HSE06+D3(BJ) predicts that In2Ga6Se7S (P3m1) ((0001) in-plane biaxial strain of +1%, no out-of-plane cell relaxation) (remark: without LO-TO splitting) has a maximum zone-center phonon frequency (no LO-TO splitting) of 322 cm-1.

HSE06+BSE predicts that ClF (P21/c) (under 1.5 GPa) has an E_b^exc of the direct-exciton ground state of 2.577 eV and an energy of the lowest optically active exciton of 3.415 eV.

r2SCAN+rVV10 shifted to the HSE06 gap gives C14H10O4S2 (C2/c) a photon energy at which the direct absorption coefficient reaches 1 μm⁻¹ of 3.25 eV, a calculated absorption onset relative to the band gap of 0.00 eV, a photon energy at which the direct absorption coefficient reaches 10 μm⁻¹ of 4.13 eV, an optical absorption coefficient for vertical transitions at a wavelength of 589 nm of 0.00 per μm and a maximum theoretical PV efficiency for a 0.5-micrometer-thick absorber (direct absorption only) of 2.5 %.

DFT-HSE06 gives L12 ZrAl3 (Pm-3m) a lowest ω_opt(Γ) (< 0 if imaginary) of 219.0 cm-1.

DFT-r2SCAN gives CrCo5Al4 (P4/mmm) an avg. Bader vol. (Cr) of 10.0 Å^3, an avg. Bader vol. (Co) of 16.7 Å^3 and an avg. Bader vol. (Al) of 5.1 Å^3.

r2SCAN+rVV10 predicts that CaLaN (P4/nmm) has an exfoliation energy per unit area of 63.5 meV Å⁻², an energy of exfoliation of 152 meV atom⁻¹, a monolayer DOS at E_F of 0.56 per eV per atom, a Φ_monolayer of 2.84 eV and a layer height h from lowest to highest nucleus of 7.34 Å.

HSE06 with spin–orbit coupling gives electrons in the conduction band of In2BP3O12 (P63/m) a peak relaxation-time-normalized power factor at room temperature of 3.1 ×10¹⁰ W/(m K² s), a peak relaxation-time-normalized power factor at 600 K of 8.4 ×10¹⁰ W/(m K² s) and a peak relaxation-time-normalized power factor at 900 K of 15 ×10¹⁰ W/(m K² s).

DFT-r2SCAN gives Li7Ti12CuB32Cl (R3m) a weighted surface energy of the Wulff shape of 0.59 J m⁻², a Wulff area fraction of the main facet family of 84 %, a flatness of the equilibrium crystal shape of 12.06, a Wulff shape elongation of 1 and an equilibrium crystal shape (ECS) sphericity Ψ of 0.40.

r2SCAN with HSE06 band edges predicts that an interstitial H atom in MgBeS2 (I-42d) (in the growth regime where the defect forms most readily) has an energy of formation for net charge +1 with the electron chemical potential at the VBM of -0.06 eV, an energy of formation for net charge 0 with the electron chemical potential at the VBM of 3.19 eV and an energy of formation for net charge -1 with the electron chemical potential at the VBM of 4.60 eV.

r2SCAN with HSE06 band edges predicts that substitutional Mg on the In site in ZnInPS (R3m) (in the growth regime where the defect forms most readily) has a defect formation energy E^f for a mid-gap Fermi level of 0.85 eV.

DFT-r2SCAN gives LaBiO4 (P21/c) (T = 300 K) a lattice contribution to the thermal conductivity of 3.9 W m⁻¹ K⁻¹, a lattice thermal conductivity without isotope scattering of 3.9 W m⁻¹ K⁻¹, a lattice contribution to the thermal conductivity with 100 nm grains of 2.7 W m⁻¹ K⁻¹, a lattice component of thermal diffusivity of 1.7 mm²/s, a heat capacity at constant volume (C_v) of 2.28 MJ/(m³ K) and a heat-capacity-weighted relative anharmonic linewidth (% of phonon frequency) of 2.3.

DFT-r2SCAN gives Ca7PbPt24O48 (Cmmm) a net magnetic moment μ of 0.00 μB per atom.

r2SCAN+rVV10 with HSE06 band edges predicts that the cubic PbS(100)/orthorhombic Sb2Se3(100) heterojunction has a ΔE_v (film relative to the substrate) of 1.04 eV.

HSE06 with spin–orbit coupling predicts that hole-type charge carriers in Hf3N4 (C2/m) has a Seebeck coefficient α for a doping density of 1e+18/cm³ at 900 K of 736 uV/K, a Seebeck coefficient α for a doping density of 1e+19/cm³ at 900 K of 537 uV/K, a Seebeck coefficient α for a doping density of 1e+20/cm³ at 900 K of 341 uV/K and a Seebeck coefficient α for a doping density of 1e+21/cm³ at 900 K of 162 uV/K.

r2SCAN with spin–orbit coupling predicts that Zr3Fe8Co (R3m) has a Co orbital magnetic moment (spin quantization axis along c) of 0.123 μB and a Co orbital magnetic moment (spin quantization axis along a) of 0.120 μB.

DFT-r2SCAN gives PdPt5 (Cmmm) a Pd 4d PDOS at E_F (states/eV/Pd atom) of 1.10 and a Pt 5d PDOS at E_F (states/eV/Pt atom) of 1.10.

DFT-r2SCAN gives MnRuIrGe (F-43m) a K_0 of 239 GPa.

DFT-r2SCAN gives ScPt2Si (Cmcm) an electric field gradient V_zz at Sc of 1.27 ×10²¹ V/m², an EFG asymmetry parameter η at the Sc site of 0.72, a magnitude of the Sc quadrupole coupling constant of 6.77 MHz, a position of the highest-frequency peak in the scandium NQR spectrum of 1.37 MHz, an electric field gradient V_zz at Si of -1.46 ×10²¹ V/m² and an EFG asymmetry parameter η at the Si site of 0.30.

r2SCAN with spin–orbit coupling predicts that hole-type charge carriers in Na4TeO5 (P-1) (remark: The holes are so heavy that they may hop rather than move in bands, which the calculation assumes) has a Seebeck coefficient α for a doping density of 1e+18/cm³ at 600 K of 858 uV/K, a Seebeck coefficient α for a doping density of 1e+19/cm³ at 600 K of 659 uV/K, a Seebeck coefficient α for a doping density of 1e+20/cm³ at 600 K of 461 uV/K and a Seebeck coefficient α for a doping density of 1e+21/cm³ at 600 K of 262 uV/K.

DFT-PBEsol gives WPt2Ni (I-4m2) a K_0 of 302 GPa.

DFT-r2SCAN predicts that U2Nb (P6/mmm) has an E_form of 0.01 eV/atom.

DFT-r2SCAN gives Sr4CaAg2 (P21/m) an Ag 4d electron count per atom (filled states) of 9.9 and an occupied Ag 4d band center relative to the Fermi level of -4.94 eV.

DFT-HSE06 predicts that the (10-11) surface of Sr3LaRhO6 (R-3c) (ending in half a plane of Rh over O, from the bulk band edges) has a surface ionization potential (IP) of 4.89 eV.

DFT-r2SCAN predicts that In5Sn2Bi (Pbam) has a density of states at the Fermi level with spin-orbit coupling of 0.42 per eV per atom.

DFT-r2SCAN predicts that TiNbNi2 (P-3m1) has a calculated E_gap of 0.00 eV.

r2SCAN+rVV10 predicts that P-3m1 SiTe2(0001) on Pm-3m ScPd3(111) has an ideal work of separation of 1.94 J m⁻², a shortest nearest-neighbour distance across the interface of 2.56 Å and a work function of the film minus that of the substrate of 0.39 eV.

DFT-HSE06 gives Sc2Te3 (Fddd) (under 2 GPa) a volume per atom of 28.7 Å³/atom. Experimentally, Sc2Te3 (Fddd) at ambient pressure has a volume of 29.41 Å³/atom (298 K, diffraction).

r2SCAN+rVV10 gives Rb3AlSe3 (C2/m) an electron density-of-states effective mass of 0.30 mₑ, an effective density of states at the conduction band edge at room temperature of 4.2e+18 cm⁻³, an energy separation to the next conduction band of 1.26 eV, an effective mass of a hole (m*_h) of 4.0 mₑ, a m_h* (DOS) of 3.2 mₑ and an effective density of states in the valence band at room temperature of 1.4e+20 cm⁻³.

DFT-r2SCAN predicts that Mn4Co3Ru (Pmmm) has a real relative permittivity (n² − k²) at 633 nm of 7.8 and an imaginary part of the dielectric constant at a wavelength of 633 nm of 16.

DFT-r2SCAN predicts that the (100) face of Mg3Ti2Al18 (Fd-3m) (outermost layer 4 Al, subsurface Al and, on the other side, outermost layer 2 Al, subsurface MgAl4) has an average surface energy of 1.28 J m⁻² and a mean direction-averaged surface stress (tensile positive) of 1.2 N/m.

DFT-r2SCAN predicts that σ-Ta2Al (P42/mnm) has a DOS(E_F) of 0.52 per eV per atom.

DFT-r2SCAN predicts that the (100) face of Sr3Al2Ge4 (C2/m) (outermost layer a half layer of Sr, subsurface SrGe) has an isotropic part of the surface stress tensor (positive for tension) of 0.4 N/m.